Simulation summary

β-AuCd | r2SCAN meta-GGA | volume: 18.8 Å³ per atom [experiment: volume 18.30 Å³/atom (diffraction)]
YGaI (P-3m1) | r2SCAN+rVV10 | volume: 28.6 Å³ per atom
In (Im-3m) | DFT (PBEsol) | volume: 25.9 Å³ per atom [experiment: In (I4/mmm): volume 26.02 Å³/atom (diffraction)]
AlIrAgCu (P3m1) | optB88-vdW | volume: 14.8 Å³ per atom
TeO2 (C2/c), no spin | r2SCAN+rVV10 | volume: 15.3 Å³ per atom [experiment: TeO2 (P41212): volume 14.66 Å³/atom (diffraction)]
MgZnAl (P-62m) | r2SCAN meta-GGA | volume: 17.4 Å³ per atom
CoThTe3 (Cmcm) | r2SCAN meta-GGA | volume: 25.8 Å³ per atom
LuTaO4 (P21) | HSE06 hybrid DFT | volume: 11.2 Å³ per atom [experiment: LuTaO4 (P2/c): volume 11.92 Å³/atom (diffraction)]